{"compound": "Fe7Si", "space_group": "I4/mmm", "system": "(100) surface, 3.9 Å film", "method": "DFT (r2SCAN)", "remark": "doubtful: it includes the strain energy of another functional's geometry", "surface energy σ [J m⁻²]": 2.32}
{"compound": "gold(111) deposited on tin dioxide (101)", "method": "r2SCAN+rVV10", "remark": "this method failed a lab check: a work of adhesion's change between two substrates", "interface separation energy [J m⁻²]": 1.03, "work of adhesion Wad (at most 2γ_metal) [J m⁻²]": 1.03, "wetting angle [degrees]": 99}
{"compound": "tantalum pentoxide (Ta2O5)", "space_group": "C2/m", "system": "+2.4% uniaxial strain along [001]", "method": "evGW@r2SCAN", "calculated direct gap Eg,dir [eV]": 6.247, "expt.": "unstrained Ta2O5 (Amm2): band gap = 4.0 eV (powder, diffuse reflectance)"}
{"compound": "KNd2NbO6", "space_group": "C2/m", "method": "DFT (r2SCAN)", "remark": "4f moments left out", "magnetization M [Bohr magnetons per atom]": 0.00}
{"compound": "Cr3YRa2O8", "space_group": "P4/mmm", "method": "r2SCAN+U", "Js [T]": 0.22, "spin polarisation at the Fermi level [%]": -55}
{"compound": "AgNi4Sb", "space_group": "C2/m", "method": "hybrid DFT (HSE06)", "remark": "without LO-TO splitting", "highest phonon wavenumber at q = 0 (without LO–TO splitting) [cm⁻¹]": 241}
{"compound": "PbSb2O6-type SrSb2O6", "space_group": "P-31m", "method": "r2SCAN+rVV10", "formation energy from the elements [eV/atom]": -2.14}
{"compound": "BeY2O4", "space_group": "Pnma", "method": "DFT (r2SCAN)", "mean atoms-in-molecules (AIM) basin volume for Y [Å³]": 12.5, "mean atoms-in-molecules (AIM) basin volume for Be [Å³]": 1.6, "mean atoms-in-molecules (AIM) basin volume for O [Å³]": 16.1}
{"compound": "NiCo4Nb", "space_group": "F-43m", "method": "DFT (r2SCAN)", "Nb-site Vzz [×10²¹ V/m²]": 0.00, "Co-site Vzz [×10²¹ V/m²]": -5.22, "quadrupole asymmetry parameter for cobalt": 0.00, "magnitude of the Co quadrupole coupling constant [MHz]": 53.0, "highest nuclear quadrupole resonance frequency of cobalt [MHz]": 11.4, "Ni-site Vzz [×10²¹ V/m²]": 0.00}
{"compound": "Pt3Hf2", "space_group": "I4/mmm", "system": "(001)-oriented surface, 21.8 Å film", "method": "r2SCAN+D3(BJ)", "N(E) within ~0.2 eV of EF [states/eV per atom]": 0.610}
{"compound": "WFeLaCaO6", "space_group": "P1", "method": "r2SCAN+U shifted to the HSE06 gap", "calculated E_onset − Eg [eV]": 0.71, "direct-transition absorption onset at α = 10 × 10⁴ cm⁻¹ [eV]": 3.36, "α_direct at λ = 589 nm [per μm]": 0.91, "ideal PCE at 0.5 μm absorber thickness (direct transitions only) [%]": 18.9}
{"compound": "HfNbP3O12", "space_group": "R3c", "method": "DFT (r2SCAN)", "remark": "signs depend on the cell's orientation", "electrooptic constant r33 [pm/V]": 2.93, "electrooptic constant r22 [pm/V]": -1.16, "electrooptic constant r13 [pm/V]": -0.82, "electrooptic constant r51 [pm/V]": -0.08}
{"compound": "CaMgSi2O6", "space_group": "C2/c", "system": "electrons", "method": "HSE06 + SOC", "thermoelectric power at 300 K and a carrier density of 1e+18 cm⁻³ [μV/K]": -398, "thermoelectric power at 300 K and a carrier density of 1e+19 cm⁻³ [μV/K]": -208, "thermoelectric power at 300 K and a carrier density of 1e+20 cm⁻³ [μV/K]": -66}
{"compound": "PdRb5PoO2", "space_group": "P4/mmm", "method": "r2SCAN+rVV10", "energy above hull (E_hull) [meV per atom]": 15, "cohesive energy [eV/atom]": 2.93, "ρ [g/cc]": 4.27, "E_form (SOC) [eV/atom]": -1.043}
{"compound": "AgK3Ge4", "space_group": "Pmmn", "method": "DFT (r2SCAN)", "energy above hull (E_hull) [meV per atom]": 0.0, "cohesive energy [eV/atom]": 2.86, "ρ [g/cc]": 3.50}
{"compound": "ordered Sb2Se0.5S0.5Te2", "space_group": "Pm", "method": "rev-vdW-DF2", "average distance d_avg from Se to the 3 nearest atoms [Å]": 2.841, "average distance d_avg from S to the 3 nearest atoms [Å]": 2.712}